First-principles data

Al2Ga3Hf3 (Cmcm) by DFT (r2SCAN) -> unscreened Drude plasma frequency ħω_p 2.80 eV, lowest principal unscreened plasma frequency 2.57 eV, position of the lowest plasmon resonance 16.64 eV, solar-weighted absorptance of an optically thick sample 44 %, daylight transmittance of a 10 nm film 21 %, hyperbolic spectral bandwidth Δ(ħω) 0.00 eV
Sr4Bi2S (Cmce), electrons by r2SCAN + SOC (remark: The undoped crystal's own electrons and holes change the coefficient by 10 μV/K or more up to 10¹⁸ per cm³ at 900 K, and the second set's often at heavier doping and lower temperature too. Those values hang on the gap, and on giving electrons and holes the same relaxation time. r2SCAN usually makes a gap too narrow. HSE06 gives these bands a gap of 0.62 eV) -> Seebeck coefficient at 300 K and a carrier concentration of 1e+18 cm⁻³ -232 uV/K, Seebeck coefficient at 300 K and a carrier concentration of 1e+19 cm⁻³ -86 uV/K, Seebeck coefficient at 300 K and a carrier concentration of 1e+20 cm⁻³ -46 uV/K
Fe5Co24 (I-43m) by DFT (r2SCAN) -> magnetization M 2.00 μB/atom
Cu3K3P2 (R-3m) by DFT (r2SCAN) -> a-axis length 5.665 Å, c 19.95 Å, theoretical density 3.325 g/cm³, avg. NN distance rNN 2.668 Å [lab value: a = 5.72, c = 19.93 Å (diffraction)]
MgHfTi (P4/nmm) by DFT (r2SCAN) -> bandgap calculated with spin–orbit coupling (SOC) 0.00 eV
Ga2Te5 (digallium pentatelluride) (Cmc21), at 600 K by r2SCAN+rVV10 -> ω at 50% κph accumulation 32 1/cm, ω at 90% κph accumulation 85 1/cm
Al2GeTe (I-42d) by r2SCAN + SOC -> intrinsic σ/τ along the a axis at 600 K 5.3e-05 ×10¹⁸ per Ω m s, intrinsic σ/τ along the a axis at 900 K 0.0057 ×10¹⁸ per Ω m s, undoped electrical conductivity over relaxation time along the c axis at 600 K 3.6e-05 ×10¹⁸ per Ω m s, undoped electrical conductivity over relaxation time along the c axis at 900 K 0.0038 ×10¹⁸ per Ω m s
Li2ClF (P4/nmm) by DFT (r2SCAN) -> energy separation between the two highest valence bands 0.00 eV
Ba6Te5S (C2/m), at 600 K by r2SCAN+rVV10 -> lattice thermal conductivity along the a axis within a single 100 nm grain 1.4 W/(m K), phonon thermal conductivity in the b direction inside one 100 nm grain 1.2 W/(m K), lattice thermal conductivity κL of an individual 100 nm crystallite along the c axis 1.3 W/(m K)
GeSi5 (C222), -1.5% biaxial strain in the (001) plane by SG4 -> strain energy 4.809 meV/atom, mean in-plane stress σ∥ (positive = tensile) -2.554 GPa
Al2ErGe2 (P-3m1) by DFT (r2SCAN) -> PDOS(EF) of erbium 5d orbitals per eV per atom of Er 0.59, PDOS(EF) of aluminum 3p orbitals per eV per atom of Al 0.12, PDOS(EF) of germanium 4s orbitals per eV per atom of Ge 0.036, PDOS(EF) of germanium 4p orbitals per eV per atom of Ge 0.095
NiAuBi4 (C2/c) by r2SCAN+rVV10 -> PDOS(EF) of nickel 3d orbitals per eV per atom of Ni 0.51, PDOS(EF) of gold 5d orbitals per eV per atom of Au 0.11, PDOS(EF) of bismuth 6s orbitals per eV per atom of Bi 0.030, PDOS(EF) of bismuth 6p orbitals per eV per atom of Bi 0.60
Sn2GeSeS2 (Cm) by PET-MAD-S 1.6 (machine-learned potential) (remark: doubtful: it relaxed to a cell whose proportions differ from the given one's by over 8%) -> formation energy -0.34 eV atom⁻¹
AuK4OBr (Cmcm) by r2SCAN+rVV10 -> energy above hull (E_hull) 30 meV/atom, cohesive energy 2.83 eV atom⁻¹, theoretical density 3.48 g/cm³, ΔHf (incl. SOC) -1.116 eV atom⁻¹
ZnB2GeO6 (R-3) by AM05 -> CBM effective mass 0.65 m0
CrZrSi (Pnma) by DFT (r2SCAN) -> maximum sphere-projected spin moment 2.72 μ_B, energy of the lowest competing magnetic order relative to the lowest altermagnetic order -309 meV per magnetic atom
Cu2NiCa (R-3m) by DFT (r2SCAN) -> electric field gradient (EFG) Vzz at copper nuclei -4.45 ×10²¹ V/m², EFG asymmetry (Cu) 0.95, magnitude of the Cu quadrupole coupling constant 23.7 MHz, highest nuclear quadrupole resonance frequency of copper 13.5 MHz
In3NiY2 (Pmm2) by DFT (r2SCAN) -> unscreened Drude plasma frequency ħω_p 4.06 eV, lowest principal unscreened plasma frequency 2.59 eV, position of the lowest plasmon resonance 12.74 eV, Q_LSP (−ε′/ε″) at 633 nm 0.11, solar-weighted absorptance of an optically thick sample 44 %, daylight transmittance of a 10 nm film 30 %
IrCoFeNb (Pmmm) by DFT (r2SCAN) -> imaginary part of the interband dielectric function at 0.5 eV 26, imaginary part of the interband dielectric function at 0.75 eV 25, imaginary part of the interband dielectric function at 1 eV 20, imaginary part of the interband dielectric function at 1.25 eV 30, imaginary part of the interband dielectric function at 1.5 eV 33, imaginary part of the interband dielectric function at 2 eV 48
PdSrBa3 (Pm-3m) by DFT (r2SCAN) -> imaginary part of the interband dielectric function at 3 eV 5.8, imaginary part of the interband dielectric function at 5 eV 1.9
AuPt6Fe (P4/mmm) by DFT (r2SCAN) -> log-log slope of magnetic moment versus volume 0.67, hydrostatic bulk modulus 241 GPa
TaRhGa2 (P4/mmm) by DFT (r2SCAN) -> 450 nm reflectance 47 %, 550 nm reflectance 56 %, 633 nm reflectance 56 %, 650 nm reflectance 58 %
ErFeB4 (Pbam) by DFT (r2SCAN) -> Er 5d orbital occupancy per atom 2.1, Er 5d-band center vs. EF (occupied states) -4.44 eV, Fe 3d orbital occupancy per atom 6.7, Fe 3d-band center vs. EF (occupied states) -2.55 eV, B 2p orbital occupancy per atom 2.5, B 2p-band center vs. EF (occupied states) -4.69 eV
LaNa2KI6 (R3) by DFT (r2SCAN) (remark: doubtful) -> hole effective mass (harmonic mean over directions) 1.381 m0